Computed values

| Crystal | Space group | System | Method | Remark | Result | lab value |
|---|---|---|---|---|---|---|
| Y-Ni-In compound Y2Ni2In3 | C2/m | - | r²SCAN | - | cell volume per atom 20.6 Å^3/atom | - |
| HfTi3O8 | P2/c | Ru on Ti's site | the study of a defect in HSE06 (with r2SCAN's lattice and size correction) | - | HSE06 donor ionization energy 2.47 eV; defect acceptor ionization energy E_A − E_V calculated with HSE06 2.58 eV; HSE06-calculated depth ΔE of the deepest defect level from the closer of E_c and E_v 2.02 eV | - |
| MgO | Fm-3m | Ga on Mg's site next to Li on Mg's site | r²SCAN | - | complex binding energy for Ga_Mg^{•} + Li_Mg′ ⇌ (Ga_Mg–Li_Mg)^{×} (energy cost of separating the pair) 0.47 eV; complex binding energy for Ga_Mg′ + Li_Mg′ ⇌ (Ga_Mg–Li_Mg)′′ (energy cost of separating the pair) -0.37 eV | - |
| Zr-Ti-Mg compound Zr4TiMg5 | P4/mmm | - | WC | - | calculated energy band gap 0.00 eV | - |
| indium gallium selenide (InGaSe3) | C2/m | 2D slab, 1-layer | rVV10 | - | electron effective mass 0.23 m_e | - |
| yttrium vanadium oxide (Y2V3O9) | P21 | - | r2SCAN+U | - | cell volume per atom 11.4 Å^3/atom | - |
| Ba-Ca-Pt-Ga compound Ba2CaPt4Ga3 | P-4m2 | - | r²SCAN | - | intraband plasma frequency 3.81 eV; root-mean-square Fermi velocity 4.99 ×10⁵ m/s; product of electrical resistivity ρ and carrier mean free path λ 18.5 ×10⁻¹⁶ Ω m²; ħω_p,min 3.11 eV; largest intraband plasma frequency 4.12 eV; product of resistivity and electron mean free path along the most favourable axis 15.9 ×10⁻¹⁶ Ω m² | - |
| BCAO (BaCo2(AsO4)2) | P-1 | - | r2SCAN+U | - | n-type DOS effective mass 0.44 m_e; effective density of states for electrons at T = 300 K 7.4e+18 cm⁻³; gap to the next-higher conduction band in the same spin channel 0.40 eV; effective mass (holes) 14 m_e; m_h* (DOS) 8.9 m_e; effective density of states for holes at T = 300 K 6.6e+20 cm⁻³ | - |
| potassium cadmium zinc telluride (K2CdZn2Te4) | C2/m | - | HSE06 | - | calculated energy band gap 1.64 eV | - |
| BaDy2S4 | Pnma | - | HSE06 | 4f levels left out | calculated smallest direct band-gap energy E_g,dir 2.62 eV; calculated SOC-corrected band gap 2.59 eV | - |
| Ba4Sr5B6N12 | P-43m | - | HSE06 | - | calculated energy band gap 3.07 eV | - |
| CdZnGeSe4 | I-4 | - | r2SCAN+rVV10 | - | electron effective mass 0.17 m_e | - |
| Ir-Pt-Zn compound Ir2PtZn8 | Cmmm | - | r²SCAN | - | CIELAB lightness 81; a* value -1; yellowness (b*) 7; C*_ab 7 | - |
| Y8ZnTe4Se3 | R-3m | neutral Te vacancy (site 1 of 2), 32-atom cell | GAM | - | DOS within ~0.4 eV of E_F 0.535 states/eV per atom | - |
| niobium selenide (Nb2Se5) | Pmmn | - | r2SCAN+rVV10 | - | harmonic average of the effective mass of holes over crystal directions 0.851 m_e | - |
| Y-Cu-Zn compound YCu11Zn | C2/m | - | r²SCAN | - | mean Bader charge on yttrium atoms 1.77 e; mean Bader charge on copper atoms -0.17 e; mean Bader charge on zinc atoms 0.05 e | - |
| rubidium potassium fluoride (Rb4K3F8) | C2/m | - | r²SCAN | - | net spin moment 0.06 Bohr magnetons per atom | - |
| potassium iron sulfide (KFe2S3) | Cmcm | - | r²SCAN | - | cell volume per atom 23.0 Å^3/atom | volume = 22.51 Å³/atom (diffraction) |
| cubic GaP (110) deposited on β-Lu2Si2O7 (110) | - | - | r2SCAN+rVV10 | - | work of separation 0.58 J m-2; shortest interfacial contact distance 2.09 Å; interface dipole barrier 0.83 eV | - |
| melt-quenched amorphous Se55Sb27As18 | - | - | r2SCAN+rVV10 | a learned potential made the glass | mass density (ρ) 5.035 g/cm^3; E-modulus 19.812 GPa; average coordination number 2.543; average bond distance 2.579 Å; formation energy -0.121 eV per atom | - |
| BaCl2F8 | I-4 | - | r²SCAN | - | E_above_hull 0.0 meV/atom; cohesive energy of the solid 2.71 eV per atom; calculated density 3.45 g/cm^3 | - |
| V-Mn-Rh compound VMnRh2 | P4/mmm | - | r²SCAN | - | imaginary dielectric function ε_2 (interband only) at 3 eV 24; imaginary dielectric function ε_2 (interband only) at 5 eV 7.4 | - |
| Mo3Ga/InAlAs2 (001) contact | - | - | r²SCAN | - | interfacial energy 1.23 J m-2 | - |
| AgBiOSe | P4/nmm | +1.5% biaxial strain in the (110) plane | PBEsol | without LO-TO splitting | maximum zone-center phonon frequency (no LO-TO splitting) 404 cm⁻¹ | - |